DFT results

1. La3Ag2Zn (space group P4/mmm): DFT-r2SCAN volume 27 Å³/atom
2. Cs2TlCd2Br7 (space group I4/mmm): r2SCAN+rVV10 volume 35 Å³/atom
3. Sc2O2Se (space group P-3m1), under uniaxial strain of -2% in the [0001] direction: DFT-PBEsol volume 14 Å³/atom
4. BaSr2O3 (space group Immm): DFT-r2SCAN volume 19 Å³/atom
5. cinnabar (HgS), under biaxial strain of +1.6% in the (11-20) plane: HSE06+D3(BJ) volume 24 Å³/atom [measured: unstrained HgS (P3221): volume = 23.55 Å³/atom (diffraction)]
6. Föppl-structure Li2O2: DFT-r2SCAN volume 8 Å³/atom [measured: volume = 8.47 Å³/atom (diffraction)]
7. chalcopyrite ZnGeAs2 (space group I-42d), under uniaxial strain of +1.6% in the [100] direction: DFT-HSE06 volume 23 Å³/atom [measured: unstrained ZnGeAs2 (I-42d): volume = 22.40 Å³/atom (diffraction)]
8. Nb2Mo2S5Se3 (space group P3m1), at p = 3 GPa: rev-vdW-DF2 volume 18 Å³/atom
9. BaPt2Ge2 (space group I4/mmm): DFT-r2SCAN volume 22 Å³/atom
10. CrIrTe4 (space group C2/m): r2SCAN+rVV10 volume 25 Å³/atom
11. Mn2(CO3)3 (space group P-1): r2SCAN+U volume 14 Å³/atom
12. Bi7SbTe12 (space group Pm): r2SCAN+D3(BJ) volume 35 Å³/atom
13. La2GdV2N6 (space group I4/mmm): DFT-r2SCAN volume 13 Å³/atom
14. Cu2NiSn (space group P4/mmm): DFT-PBEsol volume 13 Å³/atom [measured: Cu2NiSn (Fm-3m): volume = 13.26 Å³/atom (diffraction)]
15. WB2S4 (space group P3m1): r2SCAN+rVV10 volume 16 Å³/atom
16. YRuGe3 (space group I4mm): DFT (LDA) volume 18 Å³/atom
17. CsCoAlF6 (space group Imma): DFT-HSE06 volume 15 Å³/atom
18. BaZnAlSi2 (space group I-4m2): DFT-PBEsol volume 20 Å³/atom
19. BaCa3Rh (space group Imm2): DFT-r2SCAN volume 37 Å³/atom
20. Tl3Cu2PdBr8 (space group P-3m1): r2SCAN+rVV10 volume 29 Å³/atom
21. LaLuAl2O6 (space group P4/mmm): DFT-PBEsol volume 10 Å³/atom
22. ZrNbV2N4 (space group P4/mmm): PET-OMat-S (machine-learned potential) volume 10 Å³/atom
23. ZnHgSe2 (space group Cm): DFT-r2SCAN volume 26 Å³/atom
24. Zr2N (space group P-3m1): DFT-r2SCAN volume 16 Å³/atom